First-principles data

When tetragonal LaCm4N5 (I4, tetragonal) is calculated with DFT (r2SCAN), the volume is 16.6 Å³/atom.

When IrCuGa4 (P4/mmm) is calculated with DFT (r2SCAN), the volume is 16.5 Å³/atom.

When alpha-nickel molybdate is calculated with DFT-PBEsol, the volume is 11.9 Å³/atom.

We ran SevenNet-l3i5 (machine-learned potential) on BaTiS3 (P4mm) and found that its volume is 22.7 Å³/atom. As measured, BaTiS3 (P63/mmc) has a volume of 22.92 Å³/atom (diffraction).

We ran PET-OMat-S (machine-learned potential) on trigonal NiPtBi2 (P-3m1, trigonal) and found that its volume is 21.7 Å³/atom.

When RbKF6 (C2/m) is calculated with DFT (r2SCAN), the volume is 19.6 Å³/atom.

When perovskite neodymium scandate is calculated with AM05, the volume is 12.8 Å³/atom. In experiments on it, the volume is 12.91 Å³/atom (diffraction).

When cubic Rb8WP4 (Fd-3m, cubic) is calculated with r²SCAN+rVV10, the volume is 37.3 Å³/atom.

When orthorhombic La2MgN (Imma, orthorhombic) is calculated with r²SCAN+rVV10, the volume is 27.6 Å³/atom.

We ran PET-OMAD-S (machine-learned potential) on 33R-silicon carbide (-1.2% isotropic strain within the (10-10) plane) and found that its volume is 10.1 Å³/atom. Experiment gives unstrained SiC (P3m1) a volume of 10.35 Å³/atom (diffraction).

When tetragonal BaLa2CuS5 (I4/mcm, tetragonal) is calculated with DFT (r2SCAN), the volume is 23.9 Å³/atom.

When NbW4Si3C8 (P3m1) is calculated with PET-MAD-S 1.6 (machine-learned potential), the volume is 11.9 Å³/atom.